Simulation summary

Task: estimate the r²SCAN+rVV10 result for HoLiO₂ in P2₁/c, #14.
Answer: bulk elastic modulus 118 GPa

Task: estimate the SCAN result for CMoNTa in P4/mmm, #123.
Answer: density of states within about 0.2 eV of the Fermi energy 0.579 states/eV per atom and avg. Fermi velocity vF 5.790 10⁵ m/s

Q: What does r2SCAN give for LiRh in Pm3̄m, #221?
A: The cell volume per atom is 12.0 Å^3/atom.

Task: estimate the r²SCAN+U+rVV10 result for KNiO₂ in C2/m, #12.
Answer: ρ 4.64 g cm⁻³ and energy relative to competing phases 19 meV/atom

Q: What does r²SCAN+D3(BJ)-ATM give for an ultrathin sheet of AlGa₂Li₃S₆ in C2, #5 (1 ML)?
A: The cleavage energy Ecl is 0.24 J m⁻².

Q: What does r2SCAN give for Y2PtSe2 in P-3m1?
A: The cell volume per atom is 28.9 Å^3/atom.

Q: What does r2SCAN give for FeMnSe₄Tl₃ in P1, #1?
A: The ρ is 6.45 g cm⁻³, the energy relative to competing phases is 24 meV/atom and the E_coh is 3.26 eV per atom.

Q: What does r²SCAN+U+rVV10 give for AgFeCl6 in P2/m?
A: The highest magnetic moment on any atom is 4.05 Bohr magnetons, the saturation magnetization is 0.00 T and the min(E_non-FM) − EFM is -12 meV per magnetic atom.

Task: estimate the r²SCAN+U result for FeLi₃O₅Pt in C2/m, #12.
Answer: cell volume per atom 9.3 Å^3/atom

Task: estimate the PBEsol result for AlBN₂ in P4̄m2, #115.
Answer: elastic constant C33 522.8 GPa, elastic constant C44 202.9 GPa, VRH Poisson's ratio 0.224, empirical Vickers hardness estimate 27.57 GPa, longitudinal wave speed cL in a polycrystal 12.28 km/s and transverse sound velocity vt of the polycrystalline aggregate 7.322 km/s

Task: estimate the HSE06 result for Li2ZnO2 in P-4m2.
Answer: calculated smallest direct band-gap energy Eg,dir 4.44 eV and ρ 3.91 g cm⁻³

Q: What does r2SCAN give for AsBa₂F₂Mn₂Sb in P4mm, #99?
A: The cell volume per atom is 23.3 Å^3/atom.

Task: estimate the LDA result for TiSiC2 in P-4m2 (-2.4% biaxial strain in the (110) plane).
Answer: cell volume per atom 11.1 Å^3/atom

Q: What does r²SCAN+rVV10 give for Ni₅O₁₂Sr₂ in C2/m, #12?
A: The formation energy per atom is -1.47 eV per atom.

Task: estimate the r²SCAN, averaged at 300 K result for lithium perrhenate (LiReO₄) in P4̄2₁m, #113.
Answer: direction-averaged hole mass 2.29 mₑ

Task: estimate the r²SCAN+U+rVV10 result for ordered Sr₀.₅Ca₀.₅FeO₂ in I4/mmm, #139.
Answer: calculated VBM–CBM gap 1.12 eV

In experiments on AlP (zincblende, F-43m), the band gap is 2.41 eV (298 K, indirect).
Q: What does DD-r²SCANH give for wurtzite aluminum phosphide in P6₃mc, #186?
A: The calculated VBM–CBM gap is 2.95 eV.

Task: estimate the r²SCAN+rVV10 result for CdCs₂Po₄Sn in I4̄2m, #121.
Answer: ρ 6.75 g cm⁻³, energy relative to competing phases -8 meV/atom and E_coh 2.68 eV per atom

Task: estimate the r²SCAN+rVV10 result for BaPtZn₄ in P6̄m2, #187.
Answer: formation energy per atom -0.36 eV per atom

As measured, GeF2 (P212121) has a cohesive energy of 4.19 eV per atom (heats of formation). As measured, GeF2 (orthorhombic, P212121) has a density of 3.64 g/cm³ (298 K).
Q: What does r2SCAN give for GeF2 in Pnma?
A: The ρ is 3.74 g cm⁻³, the energy relative to competing phases is 17 meV/atom and the E_coh is 4.05 eV per atom.

When HfN (Fm-3m) at ambient pressure is measured, the C11 is 679 GPa (295 K, neutron scattering) and the C12 is 119 GPa (295 K, neutron scattering). When HfN (NaCl type, Fm-3m) at ambient pressure is measured, the Young's modulus is 464 GPa. When HfN (rock salt, Fm-3m) at ambient pressure is measured, the shear modulus is 174 GPa.
Task: estimate the PBEsol result for rock salt hafnium nitride (pressurized to 3 GPa).
Answer: density of states within about 0.2 eV of the Fermi energy 0.295 states/eV per atom, avg. Fermi velocity vF 11.16 10⁵ m/s, VRH shear modulus G 177.4 GPa, VRH Young's modulus 446.2 GPa, elastic constant C11 686.9 GPa and elastic constant C12 116.4 GPa

Q: What does HSE06 give for Na4Mg(SCN)6 in P-31c?
A: The calculated VBM–CBM gap is 5.41 eV.

Task: estimate the HSE06 result for Cu₃K₂P₂Rb in R3̄m, #166.
Answer: calculated smallest direct band-gap energy Eg,dir 2.08 eV

Task: estimate the r2SCAN result for LiSi₈ in I4̄2m, #121.
Answer: cell volume per atom 18.3 Å^3/atom